Experimental results

According to lab measurements, Pd2ZrIn (L2_1 Heusler, Fm-3m, Z = 4, polycrystal, powder XRD) has a volume of the unit cell of 279 Å³. According to lab measurements, SiC (6H hexagonal, P63mc, Z = 6, 300 K, synchrotron powder XRD) has a volume of the unit cell of 124 Å³. In the laboratory, MnO (Fm-3m, Z = 4, diffraction) shows a volume of the unit cell of 88 Å³. In the laboratory, RbFeO2 (Pbca, Z = 16, 298 K, diffraction) shows a volume of the unit cell of 1080 Å³. In the laboratory, LaNi5As3 (Pnma, 72 atoms per cell, diffraction) shows a volume of the unit cell of 1070 Å³. According to lab measurements, HfMn2 (MgZn2 type (C14), P63/mmc, 12 atoms per cell) has a volume of the unit cell of 179 Å³. According to lab measurements, Ca3Fe2Si3O12 (Ia-3d, Z = 8, 293 K, diffraction) has a volume of the unit cell of 1760 Å³. In the laboratory, Cr3Pb5F19 (I4cm, 108 atoms per cell, diffraction) shows a volume of the unit cell of 1530 Å³. According to lab measurements, NaPb3 (fcc, Pm-3m, Z = 1) has a volume of the unit cell of 116 Å³. According to lab measurements, SiC (β, F-43m, 8 atoms per cell) has a volume of the unit cell of 83 Å³. In the laboratory, Ag2MoO4 (spinel, Fd-3m, 56 atoms per cell) shows a volume of the unit cell of 794 Å³. In the laboratory, NaCdBi (Pnma, Z = 4, single crystal, single-crystal X-ray diffraction) shows a volume of the unit cell of 339 Å³. According to lab measurements, C17H22N2O2 (P1, 43 atoms per cell, 293 K, diffraction) has a volume of the unit cell of 378 Å³. According to lab measurements, C5H8ON2F4 (C2/c, Z = 4, 93 K, diffraction) has a volume of the unit cell of 723 Å³. In the laboratory, ZrGe2Rh (Pbam, 48 atoms per cell, diffraction) shows a volume of the unit cell of 795 Å³. In the laboratory, HfCo (primitive cubic, Pm-3m, Z = 1, powder, mechanically alloyed) shows a volume of the unit cell of 32 Å³. In the laboratory, HfCoP (Pnma, 12 atoms per cell) shows a volume of the unit cell of 166 Å³. According to lab measurements, KAl3H6S2O14 (R-3m, hexagonal axes, Z = 3, diffraction) has a volume of the unit cell of 727 Å³. In the laboratory, KCuF3 (I4/mcm, 20 atoms per cell, diffraction) shows a volume of the unit cell of 270 Å³. In the laboratory, CsNb4Br11 (Pmma, 32 atoms per cell, diffraction) shows a volume of the unit cell of 873 Å³. In the laboratory, Sr3Sc2Ag2Se2O5 (I4/mmm, 28 atoms per cell, powder XRD) shows a volume of the unit cell of 475 Å³. According to lab measurements, PbBi2Te4 (R-3m, hexagonal axes, 21 atoms per cell, powder X-ray diffraction) has a volume of the unit cell of 714 Å³. According to lab measurements, Tb2O3 (cubic C-type (bixbyite), Ia-3, 80 atoms per cell) has a volume of the unit cell of 1240 Å³. According to lab measurements, LiSbF6 (rhombohedral, R-3, hexagonal axes, 24 atoms per cell, single crystal, single-crystal X-ray diffraction) has a volume of the unit cell of 316 Å³.